First-principles data

NaCl-type MgSe / r2SCAN / formation energy -1.46 eV per atom; vs experiment: formation enthalpy = -293 kJ/mol (powder, tabulated experimental enthalpy)